DFT results

r²SCAN gives Tb2O(SeO3)2 [#138] a cell volume per atom of 13.3 Å^3/atom. Measurements on Tb2O(SeO3)2 (P42/ncm) find a volume of 13.43 Å³/atom (diffraction).
r2SCAN+rVV10 predicts that VSeCl [#12] has a local magnetic moment on V of 1.84 μ_B and a local magnetic moment on Se of -0.13 μ_B.
r2SCAN+rVV10 predicts that SrTeSe2 [Pm] has a slope of E_g versus pressure of -21.1 meV/GPa, a calculated dE_g/d ln V of 0.68 eV, a calculated logarithmic volume derivative of the minimum direct bandgap of 0.77 eV and a bulk modulus under hydrostatic loading of 32.1 GPa.
r²SCAN predicts that NaHSeO4 [#14] has a 44 component of the elastic stiffness tensor in Voigt notation of 21.3 GPa, a 55 component of the elastic stiffness tensor in Voigt notation of 14.9 GPa, a 66 component of the elastic stiffness tensor in Voigt notation of 21.8 GPa, a 15 component of the elastic stiffness tensor in Voigt notation of 0.4 GPa, a 25 component of the elastic stiffness tensor in Voigt notation of 1.9 GPa and a 35 component of the elastic stiffness tensor in Voigt notation of 1.8 GPa.
r²SCAN gives Y2CoNiC [P4/mmm] a Curie-Weiss temperature θ_CW of -47 K.
HSE06 gives Cu2NiAl3 [#123] an incompressibility of 137 GPa.
r²SCAN gives Y8Rh3Pt2 [Cmmm] an interband imaginary permittivity ε″ at 3 eV of 8.0 and an interband imaginary permittivity ε″ at 5 eV of 8.9.
TASK gives In2Al3P2As3 [Imm2] an average electron effective mass of 0.37 m0.
r2SCAN+U gives a random alloy of Mo0.25Sn0.75O2 [P42/mnm] an average magnitude of the local Mo spin moment (atomic spheres) of 1.15 μ_B.
r²SCAN predicts that Y16Mg3Ir4Al [#160] has a V_zz(Mg) of -0.26 ×10²¹ V/m², an EFG asymmetry parameter η at the Mg site of 0.90, an abs(C_Q) for Mg of 1.23 MHz, a highest-frequency Mg NQR line of 0.332 MHz, a V_zz(Al) of 0.23 ×10²¹ V/m² and an EFG asymmetry parameter η at the Al site of 0.00.
r²SCAN gives Sc6InBi [#123] a rigidity modulus of 38.2 GPa, a modulus of elasticity of 95.7 GPa, a Poisson's ratio (μ) of 0.25, a mass per unit volume of 5.22 g/cm^3, a bulk modulus under hydrostatic loading of 64.3 GPa and a universal anisotropy factor A_U of 0.80.
r²SCAN gives the F-vacancy pair (FO–VO) in monoclinic HfO2 [#14] (remark: at or just beyond a band edge in HSE06) a (−2/−3) triple acceptor level above the valence band of 4.92 eV.
r²SCAN gives chalcopyrite CdSnAs2 [#122] (+1.6% isotropic strain within the (110) plane) a ΔE vs. the undeformed cell of 4.604 meV/atom and a half-trace of the in-plane stress tensor (compression negative) of 1.599 GPa.
DD-RSH-CAM predicts that Ba2ZrSnO6 [#225] (under 4 GPa) has a calculated direct band gap of 7.502 eV. In experiments on BaZr0.5Sn0.5O3 (alloy, Pm-3m) at ambient pressure, the band gap is 4.2 eV (UV-vis diffuse reflectance at room temperature).
r²SCAN gives TiNiRhPt [Pmmm] a 11 component of the elastic stiffness tensor in Voigt notation of 356 GPa, a 12 component of the elastic stiffness tensor in Voigt notation of 184 GPa, a 13 component of the elastic stiffness tensor in Voigt notation of 177 GPa, a 22 component of the elastic stiffness tensor in Voigt notation of 358 GPa, a 23 component of the elastic stiffness tensor in Voigt notation of 171 GPa and a 33 component of the elastic stiffness tensor in Voigt notation of 368 GPa.
HSE06 predicts that Rb2UO2F4 [#12] has a calculated minimum direct energy gap of 5.06 eV, a calculated band gap in the presence of spin-orbit coupling of 4.67 eV and a calculated SOC-corrected minimum direct gap of 4.72 eV.
HSE06 gives MgCd7SSe7 [#156] (-1% isotropic strain within the (0001) plane) a cell length a of 4.267 Å, a lattice parameter c of 28.31 Å, a mass per unit volume of 5.193 g/cm^3, a mean nearest-neighbour distance of 2.613 Å, a minimum first-shell coordination distance d_min of Se of 2.581 Å and a maximum distance from Se to its first-shell neighbors of 2.663 Å.
revPBE0 predicts that Ni2SiO4 spinel has a calculated largest spacing between adjacent energy levels near the Fermi level of 5.498 eV, a calculated highest occupied to lowest unoccupied eigenvalue gap of 5.498 eV and a largest atomic spin magnetic moment of 1.751 μ_B. Experiment gives Ni2SiO4 (Pnma) an ordered moment of 2.03 μB (for Ni, 2 K, neutron powder diffraction).
r²SCAN gives Ba5Dy8Zn4O21 [#87] an average on-site harmonic force constant for barium of 101 N/m, an average on-site harmonic force constant for dysprosium of 252 N/m, an average on-site harmonic force constant for zinc of 172 N/m and an average on-site harmonic force constant for oxygen of 145 N/m.
r²SCAN predicts that La2AuAl [#11] has a L* of 81, a CIELAB a* of -3, a b* of 8 and a metric chroma C*_ab of 8.
r2SCAN+U predicts that Na4Y3VO8 [#12] has an average electron effective mass of 5.40 m0.
HSE06 gives the (110) surface of Al2CS [I-42d] (ending in Al over CS, from the bulk band edges) a surface electron affinity of 3.80 eV.
r²SCAN predicts that Cu8Au2Ge [#12] has an average atomic basin volume of copper from Bader analysis of 11.8 Å3, an average atomic basin volume of gold from Bader analysis of 19.3 Å3 and an average atomic basin volume of germanium from Bader analysis of 16.7 Å3.
HSE06 + spin-orbit coupling predicts that electrons in Cu2InAlTe4 [#82] has a peak thermoelectric power factor per relaxation time at 300 K for a thermopower magnitude of 100 μV/K or more of 6.8 ×10¹⁰ W/(m K² s).
r²SCAN predicts that Zn7(SO4)2(OH)10 [#2] has an E_f of -1.40 eV/atom.
LDA gives Ta2WVS8 [Imm2] (at 1 GPa) a cell volume per atom of 17.0 Å^3/atom.
r2SCAN with the gap of HSE06, with independent particles gives MgHf2CoNi2Sb3 [#119] a k (film, λ = 365 nm) of 2.59 and a n (film, λ = 365 nm) of 3.80.
r²SCAN gives Sc2Mn12Si7 [#174] a 11 component of the elastic stiffness tensor in Voigt notation of 187 GPa, a 12 component of the elastic stiffness tensor in Voigt notation of 32.2 GPa, a 13 component of the elastic stiffness tensor in Voigt notation of 63.7 GPa, a 33 component of the elastic stiffness tensor in Voigt notation of 108 GPa and a 44 component of the elastic stiffness tensor in Voigt notation of 92.5 GPa.
r²SCAN predicts that Ca3Pd2In9 [Immm] has a reflectivity (450 nm) of 60 %, a reflectivity (550 nm) of 60 %, a reflectivity (633 nm) of 62 % and a reflectivity (650 nm) of 63 %.
r²SCAN gives a (20-1)-oriented surface of KNiCr4S8 [#12] a specific surface energy of 0.42 J m-2.
r²SCAN predicts that Ca2Rh3PtSi4 [#115] has a V_zz(Ca) of 1.30 ×10²¹ V/m², an EFG asymmetry parameter η at the Ca site of 0.05, an abs(C_Q) for Ca of 1.28 MHz and a highest-frequency Ca NQR line of 0.275 MHz.
r²SCAN gives CaIr2Ge4 [#62] an E_f of -0.51 eV/atom.